DFT-PBEsol gives trigonal AgPd₂AuSn₂ in P3̄m1 a DOS near E_F (about ±0.4 eV) of 0.300 states/eV per atom.

r2SCAN+rVV10 predicts that trigonal Y₂Bi₂PCl in P3m1 has a DOS near E_F (about ±0.4 eV) of 0.627 states/eV per atom.

DFT-PBEsol gives L12 CuPt3 in Pm-3m a DOS near E_F (about ±0.4 eV) of 0.847 states/eV per atom, a Hill-averaged shear modulus G_H of 86.41 GPa, an isotropic Young's modulus in the Voigt–Reuss–Hill (VRH) scheme of 233.5 GPa, a highest zone-center phonon frequency of the computed cell of 208.5 cm⁻¹, an enthalpy of mixing ΔH_mix with respect to pure Fm3̄m platinum and Fm3̄m copper of -104.5 meV atom⁻¹ and a Hill-averaged Poisson ratio of 0.351.

DFT-PBE gives chlorine on the sulfur site (Cl_{S}) in rhombohedral ScS (scandium monosulfide) in R3̄m ((111)-oriented, in-plane biaxial strain of +3%, 1 of 16 sites doped) a DOS near E_F (about ±0.4 eV) of 0.578 states/eV per atom.

SCAN predicts that trigonal CoPdNi in P3m1 has a DOS near E_F (about ±0.4 eV) of 0.968 states/eV per atom, a spin polarisation of the electronic states near the Fermi level of -68.92 % and a largest on-site spin moment of 2.042 μ_B.

DFT-PBEsol predicts that W in Im-3m has a DOS near E_F (about ±0.4 eV) of 0.469 states/eV per atom.

LAK predicts that TiTa2Nb3N6 in P3m1 has a DOS near E_F (about ±0.4 eV) of 0.273 states/eV per atom.

DFT-PBEsol predicts that LiMg in Cmme (2 + 2 superlattice) has a DOS near E_F (about ±0.4 eV) of 0.399 states/eV per atom.

DFT-PBEsol predicts that AlB2-type molybdenum diboride has a DOS near E_F (about ±0.4 eV) of 0.464 states/eV per atom, a Hill-averaged shear modulus G_H of 174.2 GPa, an isotropic Young's modulus in the Voigt–Reuss–Hill (VRH) scheme of 442.5 GPa, a second-order elastic constant C11 of 626.0 GPa, a second-order elastic constant C12 of 140.5 GPa and a second-order elastic constant C13 of 236.6 GPa. Experiment gives MoB2 (phase not stated) a Young's modulus of 569 GPa.

PW91 predicts that a neutral beryllium vacancy (V_{Be}) (12-fold site) in monoclinic Be₄CuAl in Cm (-4.5% biaxial strain in the (110) plane, 36-atom supercell) has a DOS near E_F (about ±0.4 eV) of 0.186 states/eV per atom.

revPBE gives tetragonal TaMo in P4/nmm ((2,2) superlattice) a DOS near E_F (about ±0.4 eV) of 0.622 states/eV per atom.

DFT-PBE gives Ta in Im-3m a DOS near E_F (about ±0.4 eV) of 1.304 states/eV per atom.

DFT-PBE gives body-centered cubic barium a DOS near E_F (about ±0.4 eV) of 1.009 states/eV per atom, a Hill-averaged shear modulus G_H of 15.13 GPa, an isotropic Young's modulus in the Voigt–Reuss–Hill (VRH) scheme of 35.90 GPa, a second-order elastic constant C11 of 35.32 GPa, a second-order elastic constant C12 of 10.94 GPa and a second-order elastic constant C44 of 17.48 GPa. When it is measured, the shear modulus is 4.9 GPa (bcc), the Young's modulus is 12.85 GPa (bcc (A2), 298 K), the C11 is 12.6 GPa (single crystal), the C12 is 8 GPa (single crystal) and the C44 is 9.5 GPa (300 K, inelastic neutron scattering).

DFT-PBEsol predicts that orthorhombic HfTiN in Pmn2₁ has a DOS near E_F (about ±0.4 eV) of 0.504 states/eV per atom.

DFT (LDA) gives neutral interstitial germanium (Geᵢ) in trigonal Sn₃CGe₂ in P3m1 (24-atom supercell) a DOS near E_F (about ±0.4 eV) of 0.279 states/eV per atom.

revTPSS gives monoclinic Mg₁₀TlIn in C2 (-3.6% isotropic strain within the (001) plane) a DOS near E_F (about ±0.4 eV) of 0.385 states/eV per atom.